First-principles data

Q: What does r2SCAN give for a (11-20)-oriented surface of Sc2Te3 (space group R-3) (thickness t = 3.5 Å)?
A: The CBM depth below vacuum is 4.2 eV.

Q: What does r2SCAN give for LaAu2Zn4 (space group P4_2/mnm)?
A: The zinc 3d occupation number per atom is 10 and the mean energy of the filled zinc 3d states measured from the Fermi level is -7.69 eV.

Task: estimate the r2SCAN result for Ca4Mg3 (space group R-3).
Answer: Bader partial charge averaged over Ca sites 1.15 e and Bader partial charge averaged over Mg sites -1.53 e

Task: estimate the r2SCAN with HSE06 band edges result for Vac_O in Al2O3 (space group Pbcn) (4c (0, 0.95, 0.25)) (remark: further charges may be stable).
Answer: luminescence band width at room temperature for capture of a hole by the defect with charge +1 0.90 eV

Task: estimate the PBEsol+SOC result for FePt3Cd2 (space group P4/mmm).
Answer: electronic DOS in a window of about ±0.2 eV centered on the Fermi energy 0.578 states/eV per atom, maximum spin magnetic moment on a single atom 3.033 Bohr magnetons and highest atom-resolved orbital moment mL in absolute value 0.071 Bohr magnetons

Q: What does HSE06 + SOC give for positive charge carriers (holes) in La4Te3S4 (space group C2/m)?
A: The S (900 K, doping 1e+18 cm⁻³) is 722 μV K⁻¹, the S (900 K, doping 1e+19 cm⁻³) is 524 μV K⁻¹, the S (900 K, doping 1e+20 cm⁻³) is 326 μV K⁻¹ and the S (900 K, doping 1e+21 cm⁻³) is 128 μV K⁻¹.

Q: What does r2SCAN give for Ca3Rh2Si4 (space group C2/m)?
A: The ωp is 3.22 eV, the Fermi velocity vF (rms) is 4.40 ×10⁵ m/s, the λ × ρ0 is 22.4 ×10⁻¹⁶ Ω m², the minimum unscreened plasma frequency is 1.82 eV, the ωp,max is 4.20 eV and the product of resistivity and electron mean free path along the most favourable axis is 13.7 ×10⁻¹⁶ Ω m².

Task: estimate the r2SCAN+rVV10 result for Y6AuBi2 (space group P-62m).
Answer: net spin moment with SOC 5.11 μB per formula unit

Q: What does r2SCAN+U give for CaMn3O6 (space group Cmc2_1)?
A: The d ln μ/d ln V of the magnetic moment μ is 0.16 and the inverse volume compressibility is 97.1 GPa.

Task: estimate the r2SCAN result for Ca (space group I4/mmm).
Answer: r2SCAN electron-phonon resistivity at room temperature in the lowest-resistivity direction 9.04 μΩ cm and phonon-limited mass resistivity at room temperature 14.0 μΩ cm g/cm³

Task: estimate the r2SCAN result for Hg4InBr (space group P-1).
Answer: magnitude of the Br quadrupole coupling constant 54.9 MHz and max. NQR freq. (Br) 27.5 MHz

Q: What does r2SCAN give for Ga substituting for Zr in ZrS3 (space group P21/m) (1 in 8)?
A: The net spin magnetic moment per cell is 1 Bohr magnetons and the maximum spin magnetic moment on a single atom is 0.141 Bohr magnetons.

Q: What does r2SCAN with HSE06 band edges give for F_O in ZnRh2O4 spinel (growth conditions most conducive to defect formation)?
A: The formation energy E_f of the defect with charge +1 for a Fermi level at the top of the valence band is 0.04 eV, the formation energy E_f of the defect with charge 0 for a Fermi level at the top of the valence band is 2.07 eV and the formation energy E_f of the defect with charge -1 for a Fermi level at the top of the valence band is 4.60 eV.

Q: What does r2SCAN give for La3Pd2Al9 (space group Immm) (remark: metallic, and in good metals electrons carry most of the heat)?
A: The bulk/shear modulus ratio is 1.54, the longitudinal sound velocity vL is 5.42 km s⁻¹, the transverse sound velocity is 3.20 km s⁻¹, the mean acoustic wave velocity is 3.54 km s⁻¹, the TD is 386 K and the minimum lattice thermal conductivity is 0.88 W/m·K.

Task: estimate the r2SCAN result for TaNb2Mo5 (space group I4/mmm).
Answer: magnitude of the Nb quadrupole coupling constant 5.35 MHz and max. NQR freq. (Nb) 0.891 MHz

Task: estimate the mBEEF result for Ni2CuIn (space group Pmmn).
Answer: electronic DOS in a window of about ±0.2 eV centered on the Fermi energy 0.455 states/eV per atom

Q: What does r2SCAN+rVV10 give for amorphous 83.7SiO2–16.3Al2O3 (mol%) (remark: a learned potential made the glass; this method failed its lab check; its conductivities tend to be low)?
A: The thermal conductivity at 600 K from Allen-Feldman theory is 1.14 W/m·K.

Q: What does r2SCAN+rVV10 give for tetragonal Sr2TiO4(001) on top of cubic MgO(100)?
A: The work of separation per unit area is 0.617 J/m2, the minimum interfacial distance is 2.27 Å and the interfacial dipole energy is -1.00 eV.

Q: What does r2SCAN+rVV10 shifted to the HSE06 gap give for FrCmCl4 (space group P-1)?
A: The zero-frequency electronic refractive index is 1.75, the optical permittivity ε_opt is 3.05, the 589 nm refractive index is 1.77, the Δn(λ → ∞) is 0.029, the 589 nm birefringence is 0.031 and the Vd is 50.

Task: estimate the r2SCAN result for Li2MnH5 (space group Pmn21).
Answer: mh* along a 0.44 m₀

Q: What does LDA give for In_V in CaV2O6 (space group C2/m) (1/6 substitution)?
A: The net spin magnetic moment per cell is 0.000 Bohr magnetons and the maximum spin magnetic moment on a single atom is 0.000 Bohr magnetons.

Q: What does r2SCAN give for Ca4Cu3Ag (space group Pmm2) (remark: metallic, and in good metals electrons carry most of the heat)?
A: The bulk/shear modulus ratio is 2.08, the longitudinal sound velocity vL is 4.09 km s⁻¹, the transverse sound velocity is 2.21 km s⁻¹, the mean acoustic wave velocity is 2.47 km s⁻¹, the TD is 253 K and the minimum lattice thermal conductivity is 0.56 W/m·K.

Q: What does r2SCAN+D3(BJ) give for Zn2SnSe2S2 (space group C2)?
A: The conduction-band effective mass is 0.22 m₀.

Task: estimate the r2SCAN result for K3ScZr2S6 (space group C2/m).
Answer: Bader partial charge averaged over K sites 0.79 e, Bader partial charge averaged over Sc sites 1.80 e, Bader partial charge averaged over Zr sites 2.03 e and Bader partial charge averaged over S sites -1.37 e

Q: What does HSE06 + SOC give for positive charge carriers (holes) in La2O2(CN2) (space group P-3m1)?
A: The peak relaxation-time-normalized power factor at room temperature is 48 ×10¹⁰ W/(m K² s), the peak relaxation-time-normalized power factor at 600 K is 61 ×10¹⁰ W/(m K² s) and the peak relaxation-time-normalized power factor at 900 K is 61 ×10¹⁰ W/(m K² s).

Q: What does r2SCAN give for As2O5 (space group P2_12_12_1) (600 K)?
A: The lattice heat conductivity is 2.4 W/m·K, the lattice thermal conductivity without isotope scattering is 2.4 W/m·K, the lattice thermal conductivity κL for 100 nm grains is 2.1 W/m·K, the lattice thermal diffusivity (D_lat) is 0.79 mm²/s, the heat capacity at constant volume (Cv) is 3.01 MJ/(m³ K) and the anharmonic phonon linewidth as a percentage of phonon frequency (weighted by heat capacity) is 4.1.

Task: estimate the HSE06 result for Mg3As2Te2Se4 (space group R-3m).
Answer: calculated band-gap energy 1.4 eV

Q: What does r2SCANh give for Ga2PAs (space group P3m1) ((0001)-plane biaxial strain: +0.5%)?
A: The calculated band-gap energy is 1.7 eV.
In experiments on unstrained Ga2PAs (alloy, F-43m), the band gap is 2.0 eV (300 K).

Task: estimate the r2SCAN result for Ti3W3Al2C4 (space group P3m1) (-1.6% uniaxial strain parallel to [0001]).
Answer: calculated band-gap energy 0.0 eV

Task: estimate the r2SCAN+rVV10 result for Cs3KHg2Cl8 (space group P-3m1).
Answer: mn* parallel to the (001) plane 0.64 m₀ and c-axis electron effective mass 0.71 m₀

Task: estimate the r2SCAN+rVV10 result for KLiGa2Br8 (space group R-3).
Answer: basal-plane hole effective mass 5.1 m₀ and m*h,∥c 6.8 m₀

Q: What does r2SCAN give for TaW3Mo4 (space group Pmmm)?
A: The ρλ along the worst axis is 8.85 ×10⁻¹⁶ Ω m².